DFT results

DFT-PBEsol run on HfTi2Os3 (P4/mmm) finished: ρ(300 K) with SOC for 8 nm × 8 nm wire = 26.7 μΩ cm
DFT (r2SCAN) run on AlB2-type ZrB2 (P6/mmm), -2.4% biaxial strain in the (11-20) plane finished: lowest Γ-point phonon frequency excluding acoustic modes (imaginary reported as negative) = 469.5 cm⁻¹, dimensionless electron–phonon coupling λel-ph = 0.120, electron mean free path λ (300 K) = 53.88 nm
PET-OMAD-S (machine-learned potential) run on trigonal AlAg (P-3m1, no. 164) finished: average volume per atom = 16.3 A^3/atom; vs experimental value: AlAg (R-3m): volume = 17.18 Å³/atom (diffraction)
DFT (r2SCAN) run on orthorhombic NbNd3O7 (Cmc2_1, no. 36) finished: crystal density = 6.63 g/cm³, E_hull (compound itself excluded from the hull) = -17 meV atom⁻¹